DFT results

According to HISS, AuAg2SbTe4 (space group I-42m) (remark: doubtful) has a theoretical Eg^dir of 0.231 eV.
According to DFT (r2SCAN), the (110) RhMo2V3 surface (space group P4/mmm) (d_slab = 4.3 Å) has an average DOS within approximately ±0.2 eV of the Fermi level of 1.242 states/eV per atom.
According to DFT (r2SCAN), RuNi8S8 (space group Fm-3m) has a K0 of 138 GPa.
According to MACE-MPA-0 (machine-learned potential), TlHgCuTe3 (space group Cm) has a K0 of 37 GPa.
According to r2SCAN+rVV10 shifted to the HSE06 gap, C5H8BF3N2 (space group P21/m) has a RI (long-wavelength limit) of 1.58, an electronic contribution to the dielectric constant of 2.51, a refractive index n (λ = 589 nm) of 1.60, a long-wavelength refractive-index anisotropy of 0.189, a birefringence at 589 nm of 0.204 and an Abbe number of 44.
At the r2SCAN+rVV10 shifted to the HSE06 gap level, TlAuPaTe3 (space group P21/m) shows a refractive index at 589 nm in a direction 5° from the a axis of 3.61, a refractive index at 589 nm in a direction 6° from the b axis of 3.90 and a principal refractive index at 589 nm (axis nearly normal to the ab plane) of 4.23.
According to HSE06 + SOC, the In0.5625Al0.25Ga0.1875As/Al0.0625Ga0.9375As0.0625Sb0.9375 heterojunction (substrate: InP(001)) has a conduction band offset Ec(Al0.0625Ga0.9375As0.0625Sb0.9375) − Ec(In0.5625Al0.25Ga0.1875As) of 0.634 eV, a valence band offset Ev(In0.5625Al0.25Ga0.1875As) − Ev(Al0.0625Ga0.9375As0.0625Sb0.9375) of -0.903 eV, a theoretical band gap Eg of In0.5625Al0.25Ga0.1875As of 0.981 eV and a theoretical band gap Eg of Al0.0625Ga0.9375As0.0625Sb0.9375 of 0.713 eV.
According to r2SCAN+rVV10, the Sc(0001)/Ni2Si(100) (Co2Si type) interface (remark: this method failed its lab check) has a reversible work per unit area to separate the interface into two free surfaces of 3.92 J/m², a work of adhesion Wad (at most 2γ_metal) of 3.00 J/m² and an equilibrium contact angle of 0 degrees.
According to r2SCAN with HSE06's shift, non-crystalline Ge40Se35Ga25 (remark: a learned potential made the glass) has a n(1550 nm) of 3.685.
According to r2SCAN with HSE06 band edges, Mg on La's site in RbLaW2O8 (space group C2/m) (in the growth that favours it most) has a defect formation energy at the valence band maximum (q = -1) of 4.33 eV.
At the r2SCAN+rVV10 level, SrYCuTeS2 (space group Cmcm) (remark: elastically unstable) shows an elastic stiffness constant C44 of -13.4 GPa, an elastic stiffness constant C55 of 29.4 GPa and an elastic stiffness constant C66 of 35.7 GPa.
According to DFT (r2SCAN), AlB2-type CaSi2 (space group P6/mmm) has an ε1 at 633 nm of -10 and an absorptive part ε2 of the complex permittivity for 633 nm light of 4.9.
According to r2SCAN+rVV10, C4H12CuN10O2 (space group P21/c) has a cell volume per atom of 8.8 Å³/atom. Experiment gives it a volume of 9.33 Å³/atom (294 K, diffraction).
According to r2SCAN + SOC, Nb2FeNi3 (space group P63/mmc) has a Fe orbital magnetic moment (spin quantization axis along c) of 0.045 μB and a Ni orbital magnetic moment (spin quantization axis along a) of 0.024 μB.
According to DFT (r2SCAN), Co9FeTa2 (space group P4/mmm) has a ΔEf of -0.04 eV per atom.
According to DFT (r2SCAN), Sc3Ni2IrAl3 (space group P-62m) has an unscreened intraband plasma energy of 3.63 eV, a minimum principal-axis bare plasma energy ħω_p,min of 2.52 eV, a first (lowest) plasmon energy of 15.37 eV, an αs (opaque sample) of 40 %, a T_lum (film thickness 10 nm) of 24 % and a hyperbolic bandwidth of 0.00 eV.
At the r2SCAN+U level, Ba2GaMoO6 (space group I4/mmm) shows a TN of 20 K, a mean-field critical temperature of 48 K, a Weiss constant θ of -48 K, a magnon bandwidth of 25 meV and a largest spin-wave velocity of 15 km/s.
At the r2SCAN+rVV10 shifted to the HSE06 gap level, PuBiRb2S4 (space group P2/m) shows a theoretical onset energy in excess of the band gap Eg of 0.48 eV, a direct absorption onset at α = 10 μm⁻¹ of 4.03 eV, a direct absorption coefficient at 589 nm of 0.00 per μm and an ideal solar conversion efficiency of a 0.5 micron thick PV cell without phonon-assisted absorption of 5.0 %.
At the DFT (r2SCAN) level, GaAg2Sr (space group R-3m) (-1.6% [1-100] uniaxial strain) shows an average DOS within approximately ±0.2 eV of the Fermi level of 0.467 states/eV per atom, an average Fermi velocity of 7.063 10⁵ m/s, a strain energy of 1.755 meV atom⁻¹ and an axial stress under uniaxial loading (tensile positive) of -1.322 GPa.
According to DFT (r2SCAN), Ta7Si (space group C2/m) has a cell volume per atom of 17.5 Å³/atom.
At the r2SCAN+rVV10 level, (C4H6O2N2)(C4H4O4) (space group P-1) shows an n-type DOS effective mass of 2.3 mₑ, a 300 K effective density of conduction-band states NC of 9e+19 cm⁻³, an E_CB2 − E_CB1 of 2.44 eV, a hole effective mass mh* of 3.2 mₑ, a mdh* of 7.4 mₑ and a valence-band effective DOS at 300 K of 5.1e+20 cm⁻³.
At the DFT (r2SCAN) level, LaBa2SbO6 (space group C2/m) (300 K) shows a lattice contribution to the thermal conductivity along a within one grain of size 100 nm of 1.3 W/mK, a b-axis κph within one 100 nm crystallite of 1.4 W/mK and a phonon thermal conductivity in the c direction inside one 100 nm grain of 1.4 W/mK.
According to DFT (r2SCAN), Fe4HfSc (space group F-43m) (remark: metallic, and in good metals electrons carry most of the heat) has a B/G of 1.62, a longitudinal sound velocity vL of 5.42 km/s, a shear-wave speed cs of 3.16 km/s, an average sound velocity of 3.50 km/s, a Debye temp. of 428 K and a minimum lattice thermal conductivity κ_min of 1.1 W/mK.
At the hybrid DFT (HSE06) level, a Sn_{Bi} center in BiNiDy (space group F-43m) (remark: 4f levels left out) shows an E(0/−1) - E_VBM of 0.01 eV and an E_CBM - E(0/−1) of 0.30 eV.
At the hybrid DFT (HSE06) level, wurtzite GaP (space group P63mc) shows a hole effective mass (harmonic mean over directions) of 0.281 mₑ. In experiments on GaP (F-43m), the hole mass is 0.5 m_e (298 K).
At the DFT (r2SCAN) level, SnMnZnSe4 (space group Imma) shows a zinc 3d density of states at the Fermi energy per eV per zinc atom of 0.004, a manganese 3d density of states at the Fermi energy per eV per manganese atom of 0.15, a tin 5s density of states at the Fermi energy per eV per tin atom of 0.15, a tin 5p density of states at the Fermi energy per eV per tin atom of 0.012 and a selenium 4p density of states at the Fermi energy per eV per selenium atom of 0.16.
According to DFT (r2SCAN), ordered Ba0.5Sr0.5Zn2 (space group Imm2) has an elastic stiffness constant C11 of 59.8 GPa, an elastic stiffness constant C12 of 20.1 GPa, an elastic stiffness constant C13 of 31.1 GPa, an elastic stiffness constant C22 of 66.0 GPa, an elastic stiffness constant C23 of 24.2 GPa and an elastic stiffness constant C33 of 43.7 GPa.
At the r2SCAN with HSE06 band edges level, a V_{Ga} center in ordered Ga1.5Al0.5O3 (space group R-3) (6c site (0, 0, 0.32)) shows a PL FWHM (300 K, electron capture, initial charge -2) of 0.75 eV.
According to r2SCAN+U, manganese tungstate (space group P2/c) (600 K) has a median mean free path (MFP) of heat-conducting phonons of 7.6 nm, a median group velocity of heat-carrying phonons of 2.6 km/s and a median lifetime of the phonons responsible for heat conduction of 3.0 ps.
According to r2SCAN with HSE06 band edges, a Ni_{Nb} center in NbTaCu6Se8 (space group F-43m) (growth conditions most conducive to defect formation) has a defect formation energy at the valence band maximum (q = +1) of 0.27 eV, a defect formation energy at the valence band maximum (q = 0) of 0.82 eV, a defect formation energy at the valence band maximum (q = -1) of 2.13 eV, a defect formation energy at the valence band maximum (q = -2) of 4.12 eV and a defect formation energy at the valence band maximum (q = -3) of 7.10 eV.
At the DD-RSH-CAM level, a V_{N} center in ordered Sc0.125Al0.875N (space group Cm) (crystallographic site 2a located at 0.76, 0, 0.65) (remark: further charges may be stable) shows a PL FWHM (300 K, electron capture, initial charge +2) of 0.64 eV.
At the r2SCAN shifted to the HSE06 gap level, Cr2Na2SbS6 (space group C2/m) shows a refractive index at 589 nm normal to the ab plane of 2.59, a refractive index along the a axis at 589 nm of 3.40 and a b-axis refractive index at 589 nm of 3.43.